SrRuO5 (space group P-1); DFT (r2SCAN); mean atomic volume: 15.6 Å^3/atom
FePt4Zn (space group P4/mmm); SevenNet-l3i5 (machine-learned potential); mean atomic volume: 14.4 Å^3/atom
B6C (space group R-3m); DFT (r2SCAN); mean atomic volume: 7.7 Å^3/atom; vs experiment: B6C (Cmcm): volume 8.21 Å³/atom (diffraction)
Ba2LaTaO6 (space group C2/m), -2% (001) biaxial strain; vdW-DF2; mean atomic volume: 17.0 Å^3/atom
Hf3Rh5 (space group Pbam); DFT (r2SCAN); mean atomic volume: 16.1 Å^3/atom; vs experiment: volume 15.90 Å³/atom (diffraction)
YCu8Al4 (space group I4/mmm); DFT (r2SCAN); mean atomic volume: 13.9 Å^3/atom
BaIn2Te4 (space group Cccm); r²SCAN+rVV10; mean atomic volume: 37.9 Å^3/atom
MnTiF6 (space group P-1); hybrid DFT (HSE06); mean atomic volume: 15.7 Å^3/atom
KMn2Fe8GaAs4 (space group P4/m); DFT (r2SCAN); mean atomic volume: 15.7 Å^3/atom
Cd2ZnS2Te (space group P3m1), +0.75% [1-100] uniaxial strain; DFT-PBEsol; mean atomic volume: 25.8 Å^3/atom
Cs4PuF10 (space group C2/m); r²SCAN+U; mean atomic volume: 22.7 Å^3/atom
Cd2Cl3F (space group C2/m); r²SCAN+rVV10; mean atomic volume: 24.2 Å^3/atom
RbAlAsH (space group P63mc); HSEsol; mean atomic volume: 22.6 Å^3/atom
ordered Hg0.25Zn0.75Te (space group I-42m); vdW-DF3-opt1; mean atomic volume: 29.4 Å^3/atom
Sn2Sb2Te2Se3 (space group Cm); DFT-PBEsol; mean atomic volume: 29.1 Å^3/atom
Li4Sn3V5O16 (space group P1); r²SCAN+U; mean atomic volume: 10.8 Å^3/atom